Compound; Space group; Case; Functional; Result; measured
Hf2InMn2; Cmmm, #65; -; r²SCAN; theoretical Eg^SOC 0.00 eV; -
BeCSiTh2; P21/m, #11; -; r²SCAN; theoretical Eg^SOC 0.00 eV; -
AsSiTe2Y4; P2/m, #10; -; r²SCAN+rVV10; theoretical Eg^SOC 0.00 eV; -
Sr3Ir4Ga2; C2/m; -; r²SCAN; theoretical Eg^SOC 0.00 eV; -
Sr5ZrTi4O15; Cmmm; -; HSE; theoretical Eg^SOC 3.46 eV; SrTi0.8Zr0.2O3 (alloy, Pm-3m): band gap = 3.19 eV (nanostructure, UV-visible absorption onset)
Al5BeLi4Mg4NaTe20Zn5; I-4, #82; -; HSE; theoretical Eg^SOC 2.52 eV; -
NbSb31O48; P1; -; r²SCANh; "theoretical Eg^SOC 1.48 eV; volumetric mass density 5.67 g cm⁻³; ΔE vs. competing phases 50 meV atom⁻¹"; -
Y2PtSe; R3m; -; HSE; theoretical Eg^SOC 0.00 eV; -
Cu2NaSb2Y; P-3m1, #164; -; HSE; theoretical Eg^SOC 0.00 eV; -
FeO8Tc2Tl; P-1, #2; -; r²SCAN+U; theoretical Eg^SOC 0.00 eV; -
MgPd5Sb; P4/mmm; -; r²SCAN; theoretical Eg^SOC 0.00 eV; -
S2Sc2Se; Fddd, #70; temperature: 300, bands: hse06, carriers: holes, doping: 19; derived from HSE06 and from r²SCAN's bands fitted to HSE06's (with spin-orbit coupling); theoretical Eg^SOC 1.55 eV; -